Calculated properties

1. Al4CuAg in P3m1, (11-20) slab, film 7.1 angstroms in thickness: EAM (force field) surface energy per unit area 1.2 J/m²
2. Rh5Ta3 in Cmmm: r2SCAN meta-GGA calculated band gap in the presence of spin-orbit coupling 0.00 eV
3. L12 PtFe3: RPBE Fe spin magnetic moment ms 2.84 μB, Pt spin magnetic moment ms 0.39 μB [observed: ordered moment = 2.7 μB (for Fe), ordered moment = 0.5 μB (ordered fcc, for Pt)]
4. scheelite-type SrMoO4 in I41/a: DFT (PBEsol) mean atomic volume 14 A^3/atom [observed: volume = 14.71 Å³/atom (diffraction)]